Calculated properties

compound; space group; case; method; remark; result; experimental value
InSbS2Se; P2_1/m; -; SCAN+rVV10; -; atomic volume 26 Å³/atom; -
AgTeO4; Cccm; -; r2SCAN meta-GGA; -; "B/G 3.06; longitudinal wave speed cL 4.61 km s⁻¹; speed of sound (transverse waves) 2.20 km s⁻¹; mean sound velocity vm 2.47 km s⁻¹; ΘD 302 K; minimum phonon thermal conductivity 0.84 W/m·K"; -
Co3V; -; (0001) film, about 14 Å thick, with Fe for the outermost Co; optB88-vdW; doubtful; magnetic moment per atom 0.4 μB per atom; -
Co9MnWV; R3m; -; r2SCAN meta-GGA; -; DOS at the Fermi level 0.75 per eV per atom; -
NiPa4O10; P-1; -; r2SCAN+U; -; "dNN(Pa–O) 2.23 Å; dNN(Ni–O) 2.25 Å"; -
ZnRu2V; P4/mmm; -1.5% uniaxial strain along [110], other dimensions held; PET-MAD-S 1.6 (machine-learned potential); -; "energy relative to the unstrained structure 3.431 meV per atom; uniaxial normal stress (compression negative) -5.466 GPa"; -
thallium (0001)/litharge-type tin monoxide (001); -; -; r2SCAN+rVV10; this method failed a lab check: a work of adhesion's change between two substrates; "W_sep 0.43 J/m^2; effective work of adhesion min(W_sep, 2γ_metal) 0.43 J/m^2; Young–Dupré contact angle 95 degrees"; -
WC-type niobium(III) nitride; P-6m2; -; r2SCAN meta-GGA; -; "Drude plasma frequency 1.32 eV; root mean square (RMS) electron velocity on the Fermi surface 2.94 ×10⁵ m/s; product of electrical resistivity ρ and carrier mean free path λ 88.4 ×10⁻¹⁶ Ω m²; min. plasma freq. 1.13 eV; ħω_p (max) 1.41 eV; resistivity scaling figure of merit ρλ for the best axis 78.8 ×10⁻¹⁶ Ω m²"; NbN (Fm-3m): plasma energy = 9.15 eV (film, Drude-Lorentz fit to a published dielectric function)
MnSb4Se7; C2/m; -; r2SCAN+rVV10; -; magnetic moment per atom 0.0 μB per atom; -
GaIn4As3Sb2; Imm2; -; HSE06 hybrid DFT; doubtful: it includes the strain energy of another functional's geometry; E_f 0.0 eV per atom; -
Mg2LaBa; P4/mmm; -; r2SCAN meta-GGA; -; "Young's modulus (Y) 34.0 GPa; negative ratio of transverse to axial strain 0.25; mass per unit volume 3.69 g cm⁻³; inverse volume compressibility 22.6 GPa"; -
PdV; Pmma; -; PBEsol+DMFT; -; "largest long-lived d-shell local moment in the paramagnetic state 0.799 μB; largest instantaneous d-shell moment m_inst 2.121 μB; quasiparticle mass enhancement 1/Z 1.726"; -
K3PaSn2S6; C2/m; N on S's site, site 4i at 0.26 0 0.71; r2SCAN+rVV10 with HSE06 band edges; -; "(0/1−) charge transition level above the VBM 0.02 eV; (0/1−) charge transition level below the CBM 2.04 eV"; -
marcasite-type OsAs2; -; -; r2SCAN meta-GGA; -; "Os root mean square displacement (1D RMSD) at 298 K 0.048 Å; As root mean square displacement (1D RMSD) at 298 K 0.056 Å"; -
actinium oxychloride; P4/nmm; -; r2SCAN meta-GGA; -; "shear modulus G 34 GPa; Young's modulus (Y) 89 GPa"; -
GaAl3O6; P-1; interstitial H; HSE06 hybrid DFT; -; "(1+/1−) charge transition level above the VBM 4.32 eV; (1+/1−) charge transition level below the CBM 1.48 eV"; -
Sn25Sb2S51; P3; -; HSE06+D3; -; atomic volume 22 Å³/atom; -
ZrMnLa2S6; P2_1/c; at 600 K; r2SCAN meta-GGA; -; "κ_lat 0.94 W/m·K; lattice thermal conductivity κl in the absence of isotopic disorder 0.94 W/m·K; κ_lat (grain size 100 nm) 0.85 W/m·K; phonon thermal diffusivity 0.52 mm²/s; isochoric volumetric heat capacity 1.79 MJ/(m³ K); heat-capacity-weighted anharmonic linewidth (% of frequency) 7.5"; -
CsRbUSe3; C2/c; -; r2SCAN+rVV10; -; magnetic moment per atom 0.0 μB per atom; -
Sn3Ag8(100) surface; C2/m; 9.1 Å film; optB88-vdW; doubtful: it includes the strain energy of another functional's geometry; specific surface energy 0.8 J/m^2; -
CmSI; R-3m; -; r2SCAN+rVV10; -; effective mass of electrons 6.10 m_0; -
Heusler AlNbRu2; -; -; r2SCAN meta-GGA; -; E_f -0.7 eV per atom; -
Ti5MnFe4; P4/mmm; -; r2SCAN meta-GGA; -; "⟨q_Bader⟩(Ti) 1.27 e; ⟨q_Bader⟩(Mn) -1.15 e; ⟨q_Bader⟩(Fe) -1.30 e"; -
Sm3Si6N11; P4bm; -; r2SCAN meta-GGA; -; "Sm root mean square displacement (1D RMSD) at 298 K 0.065 Å; Si root mean square displacement (1D RMSD) at 298 K 0.053 Å; N root mean square displacement (1D RMSD) at 298 K 0.069 Å"; -
Ag4K2S3; C2/m; sulfur self-interstitial (S_{i}), in the growth that favours it most; r2SCAN with HSE06 band edges; further charges may be stable; defect formation energy ΔHD,q (q = 0, EF = EV) 0.87 eV; -
Co3Fe2Ge; C2/m; -; PET-OMat-S (machine-learned potential); without LO-TO splitting; highest Γ-point phonon frequency 287 cm^-1; -
Ga2Ti6C; Fm-3m; -; r2SCAN meta-GGA; -; "maximum magnetic moment on an individual atom 0.27 μB; magnetization 0.26 T; Fermi-level spin polarization magnitude 10 %; E(lowest non-FM order) − E(FM) 9 meV per magnetic atom"; -
InZnPdRu; F-43m; -; r2SCAN+rVV10; -; "mass per unit volume 10.69 g cm⁻³; cohesive energy (E_coh) 4.14 eV per atom; Fermi-level density of states 0.382 per eV per atom"; -
I-42d MgSiAs2(001) on P-4m2 AlInP2(001) [zincblende (100)], fit 3; -; -; r2SCAN+rVV10 with HSE06 band edges; not checked against measurements; "VBO (MgSiAs2 relative to AlInP2) 0.40 eV; CBO (MgSiAs2 relative to AlInP2) -0.03 eV"; -
scheelite-type potassium tetraoxotechnetate(VII); I4_1/a; -; r2SCAN meta-GGA; -; "E_hull 0.0 meV per atom; cohesive energy (E_coh) 4.93 eV per atom; mass per unit volume 3.31 g cm⁻³"; -
Al6N5As; R3; +1% biaxial strain in the (0001) plane, other dimensions held; rSCAN; -; effective mass of electrons 0.26 m_0; -
Co3Mn; Fm-3m; -; r2SCAN meta-GGA; -; "maximum magnetic moment on an individual atom 3.36 μB; magnetization 2.30 T; Fermi-level spin polarization magnitude 55 %; E(lowest non-FM order) − E(FM) 218 meV per magnetic atom"; Co0.75Mn0.25 (alloy, Fm-3m): ordered moment = 0.6 μB (for Co, average moment), saturation moment per atom = 0.5 μB (magnetisation)